Computed values

r2SCAN run on AlSiP3 (space group Pnma), at 600 K finished: size of cubic forces relative to harmonic forces in per cent for classical thermal motion = 21, 4ph percentage of the scattering rate of heat-carrying modes = 11, coherence contribution to lattice thermal conductivity in percent = 8
r2SCAN+rVV10 run on C10H9AuBrNS (space group P-1) finished: volume per atom = 11.6 Å³ per atom; vs lab value: volume 12.16 Å³/atom (223 K, diffraction)
r2SCAN run on TaVSi (space group P-62m) finished: ρλ figure of merit along the worst transport axis = 53.9 ×10⁻¹⁶ Ω m², transport spin polarization = -5 %
r2SCAN shifted to the HSE06 gap run on KCe2CuS5 (space group I4/mcm) finished: calculated onset–gap separation (E_onset − E_gap) = 0.10 eV, direct absorption edge (α = 10 μm⁻¹) = 1.22 eV, α_dir(589 nm) = 44 per μm, theoretical maximum power conversion efficiency of a 0.5 μm thick solar cell from direct absorption = 27.7 %
r2SCAN run on LaPt5Ge2 (space group Immm) finished: optical absorption per unit volume of a small spherical particle in water between 400 and 700 nm = 16 μm²/μm³, optical absorption per unit volume of a small spherical particle in water between 700 and 1350 nm = 5.3 μm²/μm³
r2SCAN + spin-orbit coupling run on GaVF4 (space group C2/c) finished: total spin magnetisation (μ₀M_spin) = 0.28 T
r2SCAN run on ZnAlAsS (space group Pmn21), partner: Ag(001) finished: r2SCAN work of adhesion to Ag(001) = 0.43 J m-2, wetting ratio Wad/2γ with Ag(001) (r²SCAN) = 0.21, interfacial energy with Ag(001) (r2SCAN) = 1.02 J m-2
r2SCAN run on Tm8CoIn3 (space group P63mc) finished: mean net atomic charge of Tm from Bader analysis = 1.17 e, mean net atomic charge of Co from Bader analysis = -2.78 e, mean net atomic charge of In from Bader analysis = -2.20 e
PBEsol run on In2Al3N5(100) (space group C2), 3.6 Å film finished: calculated smallest direct gap = 0.665 eV
r2SCAN run on La2MnRh3As4 (space group P-4m2) finished: main component Vzz of the EFG tensor at La = -1.07 ×10²¹ V/m², electric field gradient asymmetry η at the lanthanum nucleus = 0.14, magnitude of CQ(La) = 5.31 MHz, highest ν_NQR(La) = 1.14 MHz, main component Vzz of the EFG tensor at Mn = -0.27 ×10²¹ V/m², electric field gradient asymmetry η at the manganese nucleus = 0.92
r2SCAN run on Cs6K7 (space group P63/mmc) finished: Cs 5p orbital occupancy per atom = 6.0, cesium 5p band centre (filled states only, Fermi level at zero) = -11.17 eV, K 3p orbital occupancy per atom = 6.0, potassium 3p band centre (filled states only, Fermi level at zero) = -16.38 eV
r2SCAN+rVV10 run on RbCaScBr6 (space group P-31c) finished: E above hull = 23 meV atom⁻¹, cohesive energy = 3.87 eV per atom, density = 3.35 g/cm^3
r2SCAN+rVV10 run on ReTe2Cl12(01-1) (space group P-1) finished: surface energy = 0.16 J m-2
r2SCAN+rVV10 run on Ce2NiBi4 (space group P-4m2) finished: calculated band gap = 0.00 eV
r2SCAN+rVV10 with HSE06 band edges run on cubic PdCu3(100)/cubic CaO(100) Schottky contact (remark: this method failed a lab check: a barrier's change between two metals on one substrate) finished: Schottky barrier Φn = 2.84 eV, Schottky barrier Φp = 2.48 eV
PBEsol+DMFT run on Sc2ZrPd(110) (space group P4/mmm), 4.6 Å film finished: maximum dynamically screened moment of a d shell in the paramagnetic state = 0.000 μB, highest instantaneous on-site magnetic moment of the d electrons = 0.739 μB, quasiparticle mass renormalisation = 1.002
r2SCAN run on BaSr2RhO5 (space group Immm) finished: average on-site force constant of Ba = 73 N/m, average on-site force constant of Sr = 141 N/m, average on-site force constant of Rh = 509 N/m, average on-site force constant of O = 144 N/m
r2SCAN + spin-orbit coupling run on CuMnRhSe4 (space group Imma) finished: magnetocrystalline anisotropy energy per unit volume = 0.14 MJ/m³, magnetocrystalline anisotropy (MCA) = 0.12 meV per magnetic atom, anisotropy field = 1.3 T, magnetic hardness parameter √(K/(μ₀M_s²)) = 1.61, theoretical (BH)_max = 13 kJ/m³, total spin magnetisation (μ₀M_spin) = 0.26 T
r2SCAN+rVV10 run on AlGeTe (space group R-3m), at 300 K finished: κ-weighted median phonon group velocity for transport along the least conductive direction = 0.93 km s⁻¹, median relaxation time of heat-carrying phonons along the lowest-κ direction = 94 ps
r2SCAN run on NiCu2Al3 (space group P4/mmm) finished: orbital-resolved DOS at EF for Ni 3d (eV⁻¹ per Ni atom) = 0.24, orbital-resolved DOS at EF for Cu 3d (eV⁻¹ per Cu atom) = 0.047, orbital-resolved DOS at EF for Al 3p (eV⁻¹ per Al atom) = 0.18
r2SCAN run on Rb3Li2ZnF9 (space group P-3m1) finished: heat of formation = -2.58 eV per atom
QSGW with the vertex run on Ba3AlN3 (space group P63/m) finished: quasiparticle band gap from QSGW including vertex corrections = 1.71 eV, smallest direct gap in vertex-corrected quasiparticle self-consistent GW = 1.86 eV
r2SCAN run on YZrPd2 (space group Amm2) finished: main component Vzz of the EFG tensor at Y = 3.92 ×10²¹ V/m², electric field gradient asymmetry η at the yttrium nucleus = 0.80, main component Vzz of the EFG tensor at Zr = 0.82 ×10²¹ V/m², electric field gradient asymmetry η at the zirconium nucleus = 0.08, magnitude of CQ(Zr) = 3.50 MHz, highest ν_NQR(Zr) = 1.05 MHz
PBEsol run on LiGaSeS (space group I212121), -1.5% biaxial strain in the (001) plane finished: E_strained − E_unstrained = 1.257 meV atom⁻¹, average in-plane stress (tensile positive) = -0.646 GPa
r2SCAN with HSE06 band edges run on Os2Si3 (space group Pbcn), Al on Si's site, site 8d at 0.18 0.06 0.59, in the growth that favours it most finished: energy of formation for net charge 0 with the electron chemical potential at the VBM = 1.04 eV, energy of formation for net charge -1 with the electron chemical potential at the VBM = 1.05 eV
r2SCAN run on Ca2PtN2 (space group I4/mmm), at 300 K finished: lattice thermal conductivity along the a axis within a single 100 nm grain = 5.1 W/m·K, intragrain lattice thermal conductivity along b for a grain size of 100 nm = 5.1 W/m·K, lattice thermal conductivity along the c axis within a single 100 nm grain = 6.4 W/m·K
r2SCAN run on Zr5Ge3 (space group P63/mcm) finished: heat of formation = -0.88 eV per atom
HSE06 run on YTi2Al4 (space group I4/mmm) finished: calculated band gap = 0.00 eV
r2SCAN+rVV10 with HSE06 band edges run on CsHoCdTe3 (space group Cmcm), antisite cadmium on the cesium sublattice, in the growth that favours it most finished: defect formation energy E^f for a mid-gap Fermi level = 1.26 eV
HSE06 run on C13H11N3O (space group P-1) finished: calculated band gap = 3.57 eV
r2SCAN+rVV10 with HSE06 band edges run on cubic GaSb(110)/chalcopyrite CuAlTe2(110) heterojunction, lattice match 4 (remark: this method missed its lab check) finished: valence band offset (GaSb relative to CuAlTe2) = 0.72 eV, conduction band offset (GaSb relative to CuAlTe2) = -0.77 eV
r2SCAN run on amorphous Co77Ta15Cr8 (remark: a learned potential made the glass; some cells are partly ordered) finished: density = 10.5 g/cm^3